PET-OMAD-S (machine-learned potential) run on B1 TiC finished: mean atomic volume = 10 Å³ per atom [lab value: volume 10.13 Å³/atom (diffraction)]
DFT-r2SCAN run on intermetallic Pa3Ru3Ga8 in Immm finished: mean atomic volume = 18 Å³ per atom
DFT-r2SCAN run on CsMnF3 (cesium manganese fluoride) in R-3m finished: mean atomic volume = 17 Å³ per atom
DFT-r2SCAN run on Sc3AlH (scandium aluminum hydride) in Pm-3m finished: mean atomic volume = 17 Å³ per atom
DFT-PBEsol run on CaMoO4 (calcium molybdenum oxide) in I41/amd finished: mean atomic volume = 15 Å³ per atom [lab value: CaMoO4 (I41/a): volume 12.99 Å³/atom (298 K, diffraction)]
r2SCAN+rVV10 run on intermetallic Ca6Zn3Ga5 in Pmm2 finished: mean atomic volume = 23 Å³ per atom
PET-OMAD-S (machine-learned potential) run on NaCl-type ScBi finished: mean atomic volume = 26 Å³ per atom
DFT-HSE06 run on YAP (YAlO3) finished: mean atomic volume = 10 Å³ per atom [lab value: YAlO3 (P63/mmc): volume 12.34 Å³/atom (diffraction)]